Ba<sub>2</sub>MgO<sub>7</sub>Si<sub>2</sub> (space group No. 15), holes / r2SCAN + spin-orbit coupling / S (600 K, doping 1e+18 cm⁻³) 780 uV/K / S (600 K, doping 1e+19 cm⁻³) 581 uV/K / S (600 K, doping 1e+20 cm⁻³) 383 uV/K / S (600 K, doping 1e+21 cm⁻³) 190 uV/K
Al<sub>2</sub>Ga<sub>2</sub>NP<sub>3</sub> (space group No. 156) / RPA@r2SCAN / formation energy per atom -0.58 eV per atom
YNi4In (space group F-43m) / DFT (r2SCAN) / critical temperature T<sub>c</sub> (Coulomb pseudopotential μ* = 0.10) 0.00 K / critical temperature T<sub>c</sub> (Coulomb pseudopotential μ* = 0.16) 0.00 K
Ag2Nb2S5 (space group P21/m) / r2SCAN+rVV10 / formation energy per atom -0.86 eV per atom
Ag<sub>6</sub>Pt<sub>5</sub>(100) slab (space group No. 12), 9.1 Å film / DFT (r2SCAN) / ⟨d<sub>NN</sub>⟩ 2.744 angstrom / film thickness measured between the outermost atomic centers 8.097 angstrom / shortest interatomic contact 2.720 angstrom
Fe<sub>5</sub>GeNi<sub>6</sub> (space group No. 71) / DFT (r2SCAN) / largest atomic magnetic moment 3.02 μB / saturation magnetisation μ_0M_s 1.55 T / abs((N_↑ − N_↓)/(N_↑ + N_↓)) at E<sub>F</sub> 41 % / ferromagnetic stabilization energy relative to the lowest competing magnetic order 45 meV per magnetic atom
H<sub>6</sub>Li<sub>4</sub>Os (space group No. 167) / DFT (r2SCAN) / electron Fröhlich coupling constant 2.55 / electron-polaron binding energy E<sub>b</sub> 151 meV / electron polaron effective mass 1.5 m₀ / Frohlich coupling strength for holes 6.42 / mean longitudinal optical phonon energy 57 meV
CaSO4 (space group P6422) / DFT (r2SCAN) (remark: without LO-TO splitting) / highest-frequency Γ mode without LO–TO splitting 1172 cm^-1 [experiment: CaSO4 (Cmcm): highest zone-centre phonon 1160 cm⁻¹ (Raman)]
Ta<sub>2</sub>GaC(0001)/Mg<sub>2</sub>SiO<sub>4</sub>(101) / r2SCAN+rVV10 / shortest interatomic distance across the interface 2.14 angstrom / interface dipole potential step ΔV 2.88 eV
NiPt8Au2 (space group C2/m) / DFT (r2SCAN) / modulus of the Ni atomic spin moment with SO coupling 1.18 μB / modulus of the Pt atomic spin moment with SO coupling 0.14 μB / net spin magnetisation including spin-orbit coupling 2.22 μB per formula unit
Ca<sub>2</sub>Ga<sub>6</sub>O<sub>11</sub> (space group No. 58) / PBE0 / net magnetic moment μ 0.00 Bohr magnetons per atom
Ge<sub>2</sub>Ni<sub>2</sub>PdRh (space group No. 99) / MACE-MPA-0 (machine-learned potential) / lowest zone-center optical phonon frequency (negative if imaginary) 93.03 cm^-1